DFT results

Formula, Space group, System, lab value, Method, Remark, Result
ordered CdTe0.5S0.5, Cm, -, -, DFT (PBEsol), -, mean distance from S to its 4 nearest neighbours 2.571 Å; mean distance from Te to its 4 nearest neighbours 2.777 Å
NiRhAl2, P4/mmm, -, -, DFT (PBE), without LO-TO splitting, highest zone-center phonon frequency 385 cm⁻¹
CsInF3, Fm-3m, -, -, hybrid DFT (HSE06), -, computed band gap 4.01 eV
NiB, Cmcm, -2.4% biaxial strain in the (100) plane, "unstrained NiB (Cmcm): band gap 0 eV (metallic, no gap)", DFT (LDA), -, computed band gap 0.00 eV
LiB4F13, P1, gap: HSE06, -, the Bethe-Salpeter equation (on r2SCAN's bands), -, binding energy of the lowest singlet exciton by the Bethe-Salpeter equation 2.314 eV; height of the first bright exciton above the lowest singlet 544 meV; total oscillator strength of the first bright exciton 0.67 per nm³; best-polarised oscillator strength of the first bright exciton 2.0 per nm³; height of the lowest singlet exciton above the lowest triplet 151.8 meV
Ti3Co4Al5, Pm, "Mn-on-Ti substitution (site 3 of 3), 1 in 6", -, DFT (PBEsol), -, lattice constant a 5.453 Å; lattice constant b 3.522 Å; lattice constant c 8.588 Å; mean distance from the doped site to its 12 nearest neighbours 2.607 Å; change in volume per atom -1.294 %
Cs2KFeF6, Fm-3m, -, -, hybrid DFT (HSE06), -, computed band gap 5.32 eV
ordered Zn0.75Cd0.25Se, Cm, -, -, PET-OMAD-S (machine-learned potential), -, bulk modulus 58 GPa
Lu2ZnHfO6, Cmc21, -, -, an optimally tuned hybrid (PBE-based), -, tuned share of exact exchange at short range 26.1 %; spread of the Wannier function that it's tuned on 1.20 Å²
CdZnSi2As4, I-4, -, -, a fit to the RPA's screening (on r2SCAN's bands), -, inverse range of the screening 1.21 Å⁻¹
NaY(IO3)4, Cc, -, -, r2SCAN+rVV10, -, net magnetic moment 0.00 μB per atom
K2TaNbO6, P4mm, -, -, DFT (PBE), -, formation energy -2.61 eV per atom
Fr2CeI4Br2, I4/mmm, -, -, the RPA on the volume (on PBEsol's orbitals), -, volume by the RPA 44.50 Å³ per atom
ordered W0.5Mo0.5Te2, P-6m2, -, -, DFT (r2SCAN), -, density 8.10 g/cm³; energy above competing phases 18 meV/atom
In4P3As, P-4m2, -, -, DFT (PBEsol), -, lowest optical phonon at the zone centre (negative if imaginary) 51.62 cm⁻¹; mean lattice thermal conductivity at 300 K 32.62 W/(m K); lattice thermal conductivity across the c axis at 300 K 35.58 W/(m K); lattice thermal conductivity along the c axis at 300 K 26.72 W/(m K); mean lattice thermal conductivity at 300 K with a single isotope of each element 32.74 W/(m K)
zinc-blende aluminium antimonide, -, +0.75% uniaxial strain along [111], unstrained AlSb (F-43m): electron mass 0.3 m_e (approximate), DFT (PBEsol), -, mean electron effective mass 0.34 electron masses
K2AgBi, I4/mmm, -, -, DFT (PBE), -, formation energy -0.21 eV per atom
(P4S4)(NH3)2, P1, "gap: HSE06, wavelength: 589, thickness: 500", -, r2SCAN+D4, -, computed Kane energy of the transition across the least direct gap 0.01 eV
ordered VOBr0.5Cl0.5, R3, -, -, DFT (PBE), -, largest atomic moment 1.47 μB; magnetisation 0.41 T; lead of parallel spins over the best other order 58 meV per magnetic atom
Tl2MnVCl6, Fm-3m, -, -, DFT (r2SCAN), -, density 4.88 g/cm³; energy above competing phases 29 meV/atom; cohesive energy 3.46 eV/atom
Y2ScRuC4, Immm, -, -, DFT (r2SCAN), -, density 5.86 g/cm³; cohesive energy 6.58 eV/atom; states at Fermi level 0.40 per eV per atom
Ba3Hf2ZrO9, P63/mmc, -, -, hybrid DFT (HSE06), -, volume 15.2 Å³ per atom
cubic perovskite potassium manganese trichloride, -, -, KMnCl3 (phase not stated): Néel temperature 100 K (magnetic resonance), "r2SCAN+U fit to orders, Monte Carlo", -, Néel temperature by the fit to orders 107 K
ordered Si0.5Ge0.5, R-3m, "As-on-Si substitution, 1 in 14", -, PBE+D3(BJ), doubtful: it includes the strain energy of another functional's geometry, substitution energy 0.55 eV
brookite (titanium(IV) oxide), -, +1.2% biaxial strain in the (001) plane, -, MACE-MPA-0 (machine-learned potential), -, "energy relative to the unstrained cell 2.990 meV/atom; mean in-plane stress, positive in tension 3.551 GPa"
V9O8Cl2, R-3m, -, -, r2SCAN+rVV10, the magnetic order is undecided, largest atomic moment 2.09 μB; magnetisation 0.17 T; lead of parallel spins over the best other order -446 meV per magnetic atom
cadmium monoxide (CdO), Fm-3m, "+2.4% uniaxial strain along [111], other dimensions held", -, DFT (PBEsol), -, "density of states within about 0.2 eV of the Fermi level 0.047 states/eV per atom; energy relative to the unstrained cell 4.745 meV/atom; uniaxial stress, positive in tension 4.839 GPa"
RuHgZn2, Fm-3m, -, -, DFT (r2SCAN), -, volume 15.1 Å³ per atom
ordered HfGe0.5Si0.5O4, I-4m2, -, -, DFT (r2SCAN), -, volume 11.2 Å³ per atom
AcICl3, P-1, -, -, hybrid DFT (HSE06), -, computed least direct gap 2.73 eV
NaCl-type calcium monotelluride, -, -, -, DFT (LDA), -, shear modulus (Hill average) 27.58 GPa; Young's modulus (Hill average) 68.57 GPa; elastic constant C11 104.8 GPa; elastic constant C12 14.33 GPa; elastic constant C44 19.58 GPa; highest zone-centre vibration of the computed cell 182.0 cm⁻¹
KBePO4, P31c, -, KBePO4 (Pna21): volume 12.51 Å³/atom (diffraction), DFT (r2SCAN), -, volume 12.3 Å³ per atom